{"compound": "cubic Ta3VC4", "space_group": "Pm-3m", "system": "under uniaxial strain of +1.6% in the [001] direction", "method": "DFT (PBEsol)", "volume per atom [Å³/atom]": 10.7}
{"compound": "monoclinic Li4PbCrO6", "space_group": "C2", "method": "DFT (r2SCAN)", "volume per atom [Å³/atom]": 9.8}
{"compound": "tetragonal ordered Ta0.5Nb2.5Mo2", "space_group": "P4/mmm", "method": "DFT (r2SCAN)", "volume per atom [Å³/atom]": 16.9}
{"compound": "rhombohedral Ba3Tm4O9", "space_group": "R32", "method": "DFT (r2SCAN)", "volume per atom [Å³/atom]": 16.3, "observed": "Ba3Tm4O9 (R3): volume = 16.51 Å³/atom (diffraction)"}
{"compound": "hexagonal Ca2PbF6", "space_group": "P-6", "method": "r2SCAN+rVV10", "volume per atom [Å³/atom]": 12.9}
{"compound": "Mo4Al3", "space_group": "I4/mmm", "method": "rSCAN", "volume per atom [Å³/atom]": 15.3}
{"compound": "trigonal Cs2PdTeO6", "space_group": "P-3m1", "method": "DFT (PBEsol)", "volume per atom [Å³/atom]": 18.9}
{"compound": "Sr2CaNBi", "space_group": "P4/mmm", "method": "DFT (PBEsol)", "volume per atom [Å³/atom]": 26.2}
{"compound": "monoclinic Mg7Cd8GeSe8S8", "space_group": "Cm", "method": "HSEsol", "volume per atom [Å³/atom]": 25.3}
{"compound": "trigonal KCdCrCl6", "space_group": "P-31c", "method": "r2SCAN+U+rVV10", "volume per atom [Å³/atom]": 26.9}
{"compound": "monoclinic Nb3WS8", "space_group": "C2/m", "method": "r2SCAN+D3(BJ)", "volume per atom [Å³/atom]": 18.8}
{"compound": "Rh4NiPt5", "space_group": "P3m1", "method": "DFT (r2SCAN)", "volume per atom [Å³/atom]": 14.6}